DFT results

crystal  space group  case  theory  remark  volume [Å³/atom]  experiment
MgHg5Se4Te2  #157  -  SevenNet-l3i5 (machine-learned potential)  -  32  -
InGa2  #139  +3% biaxial strain in the (001) plane  DFT-PBEsol  doubtful: the k-mesh, or the interpolation on it, may be too coarse  21  -
Cs2SrSnI6  #194  -  DFT-r2SCAN  -  53  -
MgIrLi2  #139  -  PET-MAD-S 1.6 (machine-learned potential)  -  14  -
SiO2  #230  -  DFT-r2SCAN  -  17  SiO2 (P3121): volume = 12.62 Å³/atom (diffraction)
HfV2WO10  P4  at 7.5 GPa  DFT-r2SCAN  -  12  -
NbW2MoS8  #156  -2.4% uniaxial strain along [1-100]  GFN1-xTB (tight binding)  doubtful: it relaxed to a cell whose proportions differ from the given one's by over 8%  17  -
GaPbIO6  #149  -  DFT-PBEsol  -  14  -
SiTe2  #14  -  DFT-r2SCAN  -  34  -
HfVB4  #51  2 + 2 superlattice  TPSS  -  9  -
Na2RhF6  #136  -  DFT-r2SCAN  -  14  -
SrLaAu4  Cmmm  -  DFT-r2SCAN  -  25  -
Sb6Se6Te2S  #8  -  rev-vdW-DF2  -  28  -
PtCuGa  P63/mmc  -  DFT-PBEsol  -  13  -
LaSc3Al4  Pmma  -  DFT-r2SCAN  -  21  -
W5Mo4Re3Si24  #12  -  DFT-r2SCAN  -  13  -
Bi3SbTe6  #12  -  r2SCAN+rVV10  -  35  -
ZrSiC2  #156  at 5 GPa  PET-OMat-S+D3(BJ) (machine-learned potential)  -  13  -
In2CoNiSb2  R3m  +1% biaxial strain in the (10-10) plane  DFT-r2SCAN  -  20  -
ordered TiSn0.125Si1.875O6  #1  -  DFT-r2SCAN  -  12  -
Y6CN2O3  #12  -  SevenNet-0 (machine-learned potential)  -  15  -
Ti2RuSi2  #71  +1.6% biaxial strain in the (001) plane  TM  -  15  -
Sr8Pd2N  #12  -  r2SCAN+rVV10  -  37  -
Mn4Pd7Au  #2  -  DFT-r2SCAN  -  15  -
Sr4ZnGa  #2  -  DFT-r2SCAN  -  39  -
CaCrP2O7  P21/c  -  r2SCAN+U  -  13  CaCrP2O7 (P-1): volume = 11.85 Å³/atom (diffraction)
B2TeO6  #14  -  DFT-r2SCAN  -  14  -
monoclinic AlNbO4  -  -  DFT-HSE06  -  12  -
Sc5ZrAl6  #71  -  DFT-r2SCAN  -  19  -
SrIrCoB2  #119  -  DFT-r2SCAN  -  15  -
Sn7S6Te  #166  -  PET-MAD-S 1.6 (machine-learned potential)  -  26  -
stannite-type Cu2HgSiTe4  -  +0.8% uniaxial strain along [100]  DFT-PBEsol  -  27  -